Computed values

With r2SCAN with HSE06 band edges, we obtain for interstitial Li in vysotskite (PdS) (P42/m) (in the growth that favours it most) a formation energy E_f of the defect with charge +1 for a Fermi level at the top of the valence band of -0.23 eV and a formation energy E_f of the defect with charge 0 for a Fermi level at the top of the valence band of 0.61 eV.

With DFT-r2SCAN, we obtain for BaYNb6Cl18 (R3) a formation energy of -1.83 eV atom⁻¹.

With DFT-r2SCAN, we obtain for tetragonal Lu3S4 (#139) a bulk modulus B0 of 87 GPa.

With DFT-r2SCAN, we obtain for the 99Ru Mössbauer parameters of tetragonal MgRuSi (#107) a ruthenium isomer shift referenced to metallic ruthenium of -0.39 mm/s, a Ru quadrupole interaction eQV_zz of -0.15 mm/s, an electric field gradient (EFG) Vzz at ruthenium nuclei of -1.88 ×10²¹ V/m² and a η of the EFG at Ru of 0.00.

Calculations on monoclinic Cs2SiS3 (#12) (bands: hse06, direction: fastest, kelvin: 300, field: 100, length: 50, mass: 0.335, alpha: 0.5) with ensemble Monte Carlo (on r2SCAN's valleys corrected by HSE06, with an input set by hand) (remark: with an input chosen by hand) yield an electron vd (100 kV/cm) of 0.31 10⁷ cm/s, a mean electron energy ⟨E⟩ (F = 100 kV/cm) of 0.045 eV, an average electron transit velocity for the first 50 nm traveled in a 100 kV/cm field of 0.304 10⁷ cm/s and a μe along the field (Monte Carlo) of 32 cm²/Vs.

With DFT-HSE06, we obtain for cubic Cu3CdTi4O12 (#204) a calculated smallest direct gap of 3.39 eV.

With optPBE-vdW, we obtain for orthorhombic TiW2NbC4 (#25) a volume per atom of 10.7 Å3/atom.

With DFT-r2SCAN, we obtain for the neutral Zn vacancy (VZn) in trigonal ordered SrCd0.5Zn0.5OSe (#156) (Zn-rich) a formation energy before geometry optimization of 4.55 eV.

Measurements on ZnCr2Se4 (Fd-3m) find an ordered moment of 3.04 μB (for Cr, at 1.5 K, by neutron diffraction, on a powder). Calculations on ZnCr2Se4 (Fd-3m) with DFT-r2SCAN yield a Cr atomic magnetic moment μ(Cr) of 2.92 μB and a Se atomic magnetic moment μ(Se) of -0.09 μB.

Calculations on orthorhombic BeAg2GeSe4 (#39) with PBEsol+D3(BJ) yield a calculated band gap Eg of 0.00 eV.

With r2SCAN+rVV10, we obtain for tetragonal NbBi2 (#140) a number of electrons in occupied 4d states per Nb atom of 4.4, a niobium 4d band centre (filled states only, Fermi level at zero) of -2.32 eV, a number of electrons in occupied 6s states per Bi atom of 1.7, a bismuth 6s band centre (filled states only, Fermi level at zero) of -11.38 eV, a number of electrons in occupied 6p states per Bi atom of 3.2 and a bismuth 6p band centre (filled states only, Fermi level at zero) of -3.37 eV.

With SevenNet-0 (machine-learned potential), we obtain for trigonal KRuF6 (#149) (remark: without LO-TO splitting) a maximum zone-center phonon frequency (no LO-TO splitting) of 619 cm-1.